compound, symmetry, case, theory, remark, result, measured
FeMoO4, "I41md, No. 109", -, r2SCAN+U, -, magnetic moment 0.00 μ_B/atom, -
SrZnP2, "Pnma, No. 62", -, r2SCAN, -, formation energy -0.80 eV atom⁻¹, -
FeCoIr2Be2Si2, "P-4m2, No. 115", -, r2SCAN, -, principal EFG component Vzz at the Be site -0.04 ×10²¹ V/m²; asymmetry parameter η of the Si EFG tensor 0.67, -
MnB2, "Cmmm, No. 65", -, optB88-vdW, not the ground state, DOS near EF (about ±0.4 eV) 0.449 states/eV per atom; spin polarization near the Fermi level 2.17 %; largest atomic spin magnetic moment 1.901 μ_B, "MnB2 (P6/mmm): ordered moment = 2.6 μB (for Mn, by neutron diffraction)"
CuIn3P2Se2, "P-4m2, No. 115", -, r2SCAN+rVV10, -, G-modulus 28 GPa; elastic modulus (E) 73 GPa, -
Sr3Pb3N2Bi2, "P-6m2, No. 187", 1 + 1 superlattice, r2SCAN+rVV10, -, DOS near EF (about ±0.4 eV) 0.159 states/eV per atom, -
BaZr4Se8, "R-3m, No. 166", -, r2SCAN+rVV10, -, unscreened plasma energy of the conduction electrons 2.68 eV; lowest of the three principal unscreened plasma energies 0.68 eV; lowest-energy plasmon 1.18 eV; width Δ(ħω) of the transparency band above the plasmon 0.48 eV; percentage of solar radiation absorbed by an opaque slab 68 %; T_vis of a 10 nm film 50 %, -
C6H4LiNO3, "C2/c, No. 15", -, r2SCAN+rVV10 shifted to the HSE06 gap, -, direct absorption edge (α = 1 μm⁻¹) 3.94 eV; computed optical absorption onset relative to Eg 0.08 eV; direct absorption edge (α = 10 μm⁻¹) 3.95 eV; α_dir(589 nm) 0.00 per μm; maximum theoretical PV efficiency for a 0.5-micrometer-thick absorber (direct absorption only) 0.1 %, -
Cd2SnSiP4, "I-4, No. 82", valence-band holes, HSE06 + SOC, -, thermoelectric power (TEP) at 300 K with doping of 1e+18 per cubic centimetre 533 uV/K; thermoelectric power (TEP) at 300 K with doping of 1e+19 per cubic centimetre 342 uV/K; thermoelectric power (TEP) at 300 K with doping of 1e+20 per cubic centimetre 179 uV/K; thermoelectric power (TEP) at 300 K with doping of 1e+21 per cubic centimetre 63 uV/K, -
Fe7Pt, "I4/mmm, No. 139", -, r2SCAN, -, a 4.107 Å; cell length c 11.68 Å; density 9.877 g cm⁻³; average nearest-neighbour interatomic distance 2.496 Å, -
ordered Hf0.25Ti0.75O2, "P-4m2, No. 115", -, r2SCAN+U, -, density 5.15 g cm⁻³; energy relative to the most stable decomposition products 26 meV/atom, -
vacancy-ordered double perovskite Rb2PdCl6, Fm-3m, "(111) surface, ending in RbCl3 over Pd, from the bulk band edges", HSE06, -, surface ionization potential (IP) 7.58 eV, -
C16H14CoN4O2S2, "P-1, No. 2", -, r2SCAN+rVV10, -, hull distance 253 meV/atom; E_coh 5.01 eV atom⁻¹; density 1.66 g cm⁻³, -
La2CoSn, "Pnma, No. 62", -, MACE-MPA-0 (machine-learned potential), without LO-TO splitting, maximum zone-center phonon frequency (no LO-TO splitting) 146 cm⁻¹, -
Sc2ZrN2, "Immm, No. 71", -, r2SCAN, -, number of 3d electrons per scandium atom in filled states 1.6; Sc 3d-band center vs. EF (occupied states) -2.59 eV; number of 4d electrons per zirconium atom in filled states 2.7; Zr 4d-band center vs. EF (occupied states) -2.44 eV; number of 2p electrons per nitrogen atom in filled states 4.2; N 2p-band center vs. EF (occupied states) -4.30 eV, -
"InP0.6875As0.3125–Al0.4375In0.5625P heterointerface, strained to InP (001)", -, -, HSE06 + SOC, -, valence band offset (InP0.6875As0.3125 relative to Al0.4375In0.5625P) 0.282 eV; computed Eg(InAs0.3125P0.6875) 1.020 eV; computed Eg(In0.5625Al0.4375P) 1.839 eV, -